Calculated properties

Task: estimate the r2SCAN meta-GGA result for LiMg2Si (F-43m).
Answer: density 1.94 g/cm³, cohesive energy 2.41 eV/atom and states at Fermi level 0.283 per eV per atom

Q: What does LAK give for rutile-type RuO2?
A: The calculated band gap is 0.00 eV.
Experiment gives RuO2 (P42/mnm) a band gap of 0 eV (rutile, metallic, no gap).

Task: estimate the HSE06@PBE result for an atomically thin sheet of HfSSe (P3m1) (5-layer slab) (remark: doubtful: the k-mesh, or the interpolation on it, may be too coarse).
Answer: calculated smallest direct gap 2.430 eV

Q: What does r2SCAN meta-GGA give for SrSc2O4 (Cmcm)?
A: The volume is 12.6 Å³ per atom.

Q: What does r2SCAN meta-GGA give for LaNiZnSi2 (I-4m2)?
A: The formation energy is -0.67 eV per atom.

Task: estimate the DFT (PBEsol) result for LaNbS4 (C2/c).
Answer: calculated band gap 0.31 eV

Q: What does PET-MAD-S 1.6+D3(BJ) (machine-learned potential) give for 2H-AlP?
A: The volume is 20.3 Å³ per atom.

Task: estimate the r2SCAN meta-GGA result for NdAu2Si2 (I4/mmm).
Answer: density 10.38 g/cm³, energy above competing phases -27 meV/atom and states at Fermi level 0.23 per eV per atom

Q: What does DFT (PBE) give for CaC2 (Pa-3)?
A: The volume is 16.7 Å³ per atom.
In the lab, CaC2 (P-1) shows a volume of 16.32 Å³/atom (diffraction).

Q: What does r2SCAN+rVV10 give for K2Mo5ReS6 (Pm)?
A: The density is 5.41 g/cm³, the energy above competing phases is 57 meV/atom, the cohesive energy is 5.02 eV/atom and the states at Fermi level is 0.26 per eV per atom.

Q: What does r2SCAN meta-GGA give for SiGe (P-3m1) (+3% biaxial strain in the (0001) plane, other dimensions held)?
A: The mean distance to the nearest neighbour is 2.435 Å, the shortest distance from Si to its first shell of neighbours is 2.435 Å and the longest distance from Si to its first shell of neighbours is 2.437 Å.

Q: What does r2SCAN+rVV10 give for Ni2C (I4/mcm) (remark: doubtful)?
A: The density of states within about 0.2 eV of the Fermi level is 0.338 states/eV per atom.

Task: estimate the DFT (PBE) result for Mn2FeCoSb4 (P2/m).
Answer: formation energy -0.04 eV per atom

Q: What does r2SCAN meta-GGA give for Rb3TlF6 (I4/mmm) (remark: without LO-TO splitting)?
A: The highest zone-center phonon frequency is 494 cm⁻¹.

Q: What does r2SCAN meta-GGA give for Y5Co2Zn4 (P2/m)?
A: The largest atomic moment is 1.20 μB, the magnetisation is 0.06 T, the size of the spin polarisation at Fermi level is 4 % and the lead of parallel spins over the best other order is 7 meV per magnetic atom.

Task: estimate the DFT (PBE) result for NdCrGe3 (P63/mmc).
Answer: density 7.28 g/cm³, energy above competing phases 44 meV/atom and states at Fermi level 0.41 per eV per atom

Q: What does DFT (PBEsol) give for HfTaC (R3m)?
A: The lowest optical phonon at the zone centre (negative if imaginary) is 134.1 cm⁻¹.

Q: What does rev-vdW-DF2 give for Tl2PtBr4 (P4/mmm)?
A: The formation energy is -0.57 eV per atom.

Q: What does PBEsol+D3(BJ) give for CaMg2Sb2 (P-3m1) ((0001) plane strained biaxially by -1.5%)?
A: The volume is 26.0 Å³ per atom.
In experiments on unstrained CaMg2Sb2 (P-3m1), the volume is 28.51 Å³/atom (diffraction).

Q: What does DFT (PBEsol) give for antiperovskite Sc3BIn (Pm-3m)?
A: The bulk modulus is 82 GPa.

Q: What does WC give for NiB (Cmcm) ((001) plane strained biaxially by +3%)?
A: The volume is 8.2 Å³ per atom.
As measured, unstrained NiB (Cmcm) has a volume of 8.02 Å³/atom (diffraction).

Task: estimate the DFT (PBE) result for CoPtB (Fmmm).
Answer: largest spin moment on one atom 1.139 μB

Q: What does r2SCAN+rVV10 with independent particles and HSE06's gap, where absorption reaches 1 per μm give for BiSb3O8 (C2) (gap: HSE06, wavelength: 589, thickness: 500) (remark: by direct transitions alone, 0.18 eV above the indirect gap)?
A: The photon energy at which absorption reaches 1 per μm is 4.05 eV.

Task: estimate the PBEsol, at 300 K with vibrations result for Mg13TlPb5 (P3m1).
Answer: volume at 300 K with vibrations by PBEsol 26.40 Å³ per atom

Task: estimate the a learned potential, on a structure that the potential relaxed and DFT didn't result for Tb2As (P63mc).
Answer: volume by a learned potential, on a structure that it relaxed and DFT didn't 28.63 Å³ per atom, formation energy by a learned potential, on a structure that it relaxed and DFT didn't -0.999 eV per atom and energy above rivals by a learned potential, on a structure that it relaxed and DFT didn't 155 meV per atom

Q: What does DFT-LDA give for an atomically thin sheet of C (R-3m) (2-layer slab) (remark: doubtful: the cells may differ in a second way, such as a distortion that only some of them made, so their differences needn't come from the stated change)?
A: The cleavage energy is 0.14 J/m².

Q: What does r2SCAN meta-GGA give for MgWB4 (Immm)?
A: The net magnetic moment is 0.00 μB per atom.

Q: What does r2SCAN+rVV10 give for Cs3Sc3Hf2S10 (Cm)?
A: The static dielectric constant is 14.1.

Q: What does r2SCAN meta-GGA give for Ni3Si (Pm-3m)?
A: The formation energy is -0.44 eV per atom.
In the lab, it shows a formation enthalpy of -35.5 kcal/mol (298 K).

Q: What does DFT (PBE) give for SrGa4 (I4/mmm)?
A: The density of states within about 0.2 eV of the Fermi level is 0.212 states/eV per atom.

Task: estimate the PBEsol, for the best-conducting or the mean polarisation result for YNiBeSi (Cmcm) (wavelength: 633, thickness: 10).
Answer: energy of the lowest plasmon for the best-conducting or the mean polarisation 15.34 eV

Task: estimate the r2SCAN+rVV10 result for TlAgCdSe2 (P2/m).
Answer: shear modulus 11 GPa and Young's modulus 31 GPa